Calculated properties

Hg₃BeS₄ (I4̄2m, tetragonal) by r²SCAN => proportion of the positive part of the thermal expansion coefficient α at 300 K cancelled by phonons with Grüneisen parameter γ < 0, from the r2SCAN functional 20 %, mean linear thermal expansion coefficient at 300 K within the full quasi-harmonic approximation (r2SCAN) 6.8 ×10⁻⁶ K⁻¹, r2SCAN mismatch in average coefficient of linear thermal expansion at 300 K against a target of 17 × 10⁻⁶/K 10.43 ×10⁻⁶ K⁻¹
hafnon (HfSiO₄) by r²SCAN => proportion of the positive part of the thermal expansion coefficient α at 300 K cancelled by phonons with Grüneisen parameter γ < 0, from the r2SCAN functional 14 %, mean linear thermal expansion coefficient at 300 K within the full quasi-harmonic approximation (r2SCAN) 2.9 ×10⁻⁶ K⁻¹, largest principal value of the r²SCAN thermal expansion tensor at 300 K 4.3 ×10⁻⁶ K⁻¹, minimum eigenvalue of the thermal expansion tensor at T = 300 K calculated with r2SCAN 2.1 ×10⁻⁶ K⁻¹, thermal expansion coefficient along the axis of lowest expansion at 300 K calculated with r2SCAN 2.1 ×10⁻⁶ K⁻¹ [measured: linear thermal expansion coefficient 2.77 10⁻⁶/K (polycrystal, 298 K, high-temperature XRD)]